NbZr2Si2 [#127], under uniaxial strain of -3.6% in the [110] direction by MS2 -> density of states within about 0.2 eV of the Fermi energy 0.411 states/eV per atom
BiHfTe, two-dimensional structure, bilayer, 0° twist, Te atop Hf by N12-SX -> density of states within about 0.2 eV of the Fermi energy 0.356 states/eV per atom
ZnFr2F5 [#123], +2% axial strain along [110] at fixed cross-section by r2SCAN meta-GGA (remark: doubtful: the average over energy may be far from the value at the Fermi level itself, and can even change the other way) -> density of states within about 0.2 eV of the Fermi energy 0.884 states/eV per atom
L12 Pd3Pt [#221], (001) in-plane biaxial strain of -2% by DFT-LDA -> density of states within about 0.2 eV of the Fermi energy 1.895 states/eV per atom, ⟨σ∥⟩ (tension positive) -4.838 GPa
Ni3Co(10-10) [#166], 5.6 Å thick layer by HSE06 hybrid DFT (remark: doubtful: the cells may be in different spin or electronic states, so their differences needn't come from the stated change) -> density of states within about 0.2 eV of the Fermi energy 0.269 states/eV per atom, near-EF spin polarization -12.49 %, highest spin magnetic moment among all atomic sites 2.198 μB
URh2Si2 [P4/nmm] by r2SCAN meta-GGA -> density of states within about 0.2 eV of the Fermi energy 0.878 states/eV per atom, near-EF spin polarization 51.11 %, highest spin magnetic moment among all atomic sites 2.305 μB [experimental value: URh2Si2 (I4/mmm): ordered moment 1.96 μB (powder, for U, 4.2 K, neutron diffraction)]
Ga4Ni5Mn [#123], under 10 GPa by LAK -> density of states within about 0.2 eV of the Fermi energy 0.466 states/eV per atom, near-EF spin polarization -20.84 %, highest spin magnetic moment among all atomic sites 3.807 μB
NiPt4Co2Fe3(110) [#25], 6.4 Å thick layer by DFT (PBEsol) -> density of states within about 0.2 eV of the Fermi energy 1.024 states/eV per atom, near-EF spin polarization -57.94 %, highest spin magnetic moment among all atomic sites 3.054 μB
C15 Co2Ta [#227] by r2SCAN meta-GGA -> density of states within about 0.2 eV of the Fermi energy 0.778 states/eV per atom, near-EF spin polarization 24.42 %, highest spin magnetic moment among all atomic sites 1.502 μB
Co3Fe2 [#156] by BLYP -> density of states within about 0.2 eV of the Fermi energy 1.339 states/eV per atom, near-EF spin polarization -19.39 %, highest spin magnetic moment among all atomic sites 2.206 μB
ordered Mg0.25Zn0.75Ni [#123] by DFT (PBEsol) -> density of states within about 0.2 eV of the Fermi energy 0.275 states/eV per atom, G_VRH 67.23 GPa, modulus of elasticity (Hill average) 175.3 GPa, C11 227.8 GPa, C12 86.69 GPa, C13 133.5 GPa
Y3GeTe2(100) [#71], 8.4 Å thick layer by DFT-LDA -> density of states within about 0.2 eV of the Fermi energy 0.531 states/eV per atom
ordered Sn1.5Ge2.5C(010) [#44], 7.7 Å thick layer by r2SCAN meta-GGA -> density of states within about 0.2 eV of the Fermi energy 0.327 states/eV per atom
SnNiSc [#186] by WC -> density of states within about 0.2 eV of the Fermi energy 0.774 states/eV per atom
RhIrSr2N2 [#47] by r2SCAN+SOC -> density of states within about 0.2 eV of the Fermi energy 0.327 states/eV per atom
Cu3Ag2 [#166] by DFT (PBEsol) -> density of states within about 0.2 eV of the Fermi energy 0.281 states/eV per atom, G_VRH 46.29 GPa, modulus of elasticity (Hill average) 123.6 GPa, C11 202.7 GPa, C12 98.65 GPa, C13 81.05 GPa
ordered MoTa0.5Nb0.5C2 [#25] by vdW-DF3-opt1 -> density of states within about 0.2 eV of the Fermi energy 0.453 states/eV per atom
GaRe2C [#194], under 5 GPa by DFT (PBEsol) -> density of states within about 0.2 eV of the Fermi energy 0.786 states/eV per atom
PtCo [#164], fixed CoNi cell by TASK -> density of states within about 0.2 eV of the Fermi energy 0.471 states/eV per atom, average Fermi velocity 6.837 10⁵ m/s, near-EF spin polarization -45.29 %, highest spin magnetic moment among all atomic sites 1.850 μB [experimental value: unstrained PtCo (CuAuI type, P4/mmm): ordered moment 1.6 μB (for Co, ordered)]
VSTe [#156] by rVV10 -> density of states within about 0.2 eV of the Fermi energy 0.827 states/eV per atom, near-EF spin polarization 79.62 %, G_VRH 12.26 GPa, modulus of elasticity (Hill average) 32.67 GPa, C11 70.31 GPa, C12 35.89 GPa
Pt3Cu [R-3m], (11-20) surface, 5.4 Å film by DFT (PBEsol) -> density of states within about 0.2 eV of the Fermi energy 1.598 states/eV per atom
Ga4PtAu3 [#123] by r2SCAN+SOC -> density of states within about 0.2 eV of the Fermi energy 0.279 states/eV per atom
TiTaZrSi6 [#3] by SCAN -> density of states within about 0.2 eV of the Fermi energy 0.282 states/eV per atom
YAuSn [P63mc] by WC -> density of states within about 0.2 eV of the Fermi energy 0.203 states/eV per atom